Calculated properties

formula	symmetry	experiment	functional	formation energy from the elements [eV/atom]
indium telluride (In4Te3)	#58	formation enthalpy -235.5 kJ/mol, or -0.3487 eV/atom (powder, 298.15 K, bomb calorimetry of the reaction with Te to InTe)	r²SCAN	-0.40